{"compound": "CdI2-type ZrTe2", "system": "under uniaxial strain of +3% in the [11-20] direction, other dimensions fixed", "method": "rVV10", "lowest optical phonon at the zone centre (negative if imaginary) [cm⁻¹]": 95.35}
{"compound": "Ge3Si3N8", "space_group": "R3", "method": "PET-MAD-S 1.6+D3(BJ) (machine-learned potential)", "lowest optical phonon at the zone centre (negative if imaginary) [cm⁻¹]": 176.4}
{"compound": "Ta2CuPdAl2", "space_group": "C2/m", "method": "SevenNet-l3i5 (machine-learned potential)", "lowest optical phonon at the zone centre (negative if imaginary) [cm⁻¹]": 70.19}
{"compound": "Sc2SbTe", "space_group": "P-6m2, No. 187", "method": "PET-MAD-S 1.6 (machine-learned potential)", "lowest optical phonon at the zone centre (negative if imaginary) [cm⁻¹]": 115.2}
{"compound": "zincblende AlP", "system": "(111) in-plane biaxial strain of +1.5%", "expt.": "unstrained AlP (F-43m): electronic permittivity 7.54; unstrained AlP (cubic, F-43m): thermal conductivity 92 W/(m K); unstrained AlP (zincblende, F-43m): thermal conductivity 90 W/(m K) (298 K)", "method": "DFT-PBEsol", "lowest optical phonon at the zone centre (negative if imaginary) [cm⁻¹]": 420.5, "mean electronic relative permittivity": 8.356, "mean lattice thermal conductivity at 300 K [W/(m K)]": 79.79, "lattice thermal conductivity across the c axis at 300 K [W/(m K)]": 78.72, "lattice thermal conductivity along the c axis at 300 K [W/(m K)]": 81.93, "mean lattice thermal conductivity at 300 K with a single isotope of each element [W/(m K)]": 79.79}
{"compound": "Au4Cu", "space_group": "I4/mmm, No. 139", "method": "EAM (force field)", "lowest optical phonon at the zone centre (negative if imaginary) [cm⁻¹]": 51.62}
{"compound": "Hf3Cu2", "space_group": "I4/mmm, No. 139", "system": "at p = 4 GPa", "method": "MACE-MPA-0 (machine-learned potential)", "lowest optical phonon at the zone centre (negative if imaginary) [cm⁻¹]": 77.23}
{"compound": "Zr4CN3", "space_group": "Pmmm, No. 47", "method": "DFT-PBEsol", "lowest optical phonon at the zone centre (negative if imaginary) [cm⁻¹]": 148.2, "electron-phonon coupling constant λ": 0.561, "electrons' mean free path at 300 K [nm]": 7.133}
{"compound": "CGe2Si7", "space_group": "R3m, No. 160", "method": "PET-OMat-S (machine-learned potential)", "lowest optical phonon at the zone centre (negative if imaginary) [cm⁻¹]": 66.56}
{"compound": "Ru3Ga", "space_group": "I4/mmm, No. 139", "system": "constrained to the Mn3Ga lattice", "method": "DFT-r2SCAN", "lowest optical phonon at the zone centre (negative if imaginary) [cm⁻¹]": 97.51}
{"compound": "Ba2TlNbO6", "space_group": "Fm-3m, No. 225", "method": "DFT-r2SCAN", "lowest optical phonon at the zone centre (negative if imaginary) [cm⁻¹]": -90.83}
{"compound": "CaBiO3", "space_group": "R3, No. 146", "system": "at p = 15 GPa", "method": "r2SCAN+D3(BJ)-ATM", "lowest optical phonon at the zone centre (negative if imaginary) [cm⁻¹]": 121.5, "mean electronic relative permittivity": 4.782, "long-wavelength refractive index (mean over directions)": 2.187, "birefringence (extraordinary less ordinary index)": -0.023}